Computed values

TaNiPt4 (space group Cmmm) was studied in r²SCAN, where its volume equals 14.8 A^3/atom.

Within SevenNet-l3i5+D3(BJ) (machine-learned potential), K4ThO4 (space group C2/m) is found to have a volume of 20.6 A^3/atom.

Within r²SCAN, Y3Ni2Cu9 (space group Immm) is found to have a volume of 15.2 A^3/atom.

IrTeF (space group P3m1) was studied in LDA (remark: doubtful: it relaxed to a cell whose proportions differ from the given one's by over 8%), where its volume equals 17.3 A^3/atom.

Within r²SCAN, LaHfO (space group P2_1/m) is found to have a volume of 19.0 A^3/atom.

Ba3CdRe2O9 (space group P-3m1) was studied in r²SCAN, where its volume equals 14.0 A^3/atom.

GeBPO5 (space group C2/c) was studied in r²SCAN+rVV10, where its volume equals 11.7 A^3/atom.

Within r²SCAN+U+rVV10, Fe2PtI8 (space group C2/m) is found to have a volume of 38.7 A^3/atom.

barium digermanide (space group P6/mmm) was studied in PBEsol, where its volume equals 27.4 A^3/atom. In the lab, BaGe2 (I41/amd) shows a volume of 27.93 Å³/atom (diffraction).

Within r²SCAN, Ca6PdAg5 (space group Cmmm) is found to have a volume of 24.4 A^3/atom.

Within r²SCAN, V2WN3 (space group P3) (+1% biaxial strain in the (0001) plane) is found to have a volume of 10.0 A^3/atom.

Within r²SCAN, Al2SeO6 (space group Pnnm) is found to have a volume of 9.4 A^3/atom.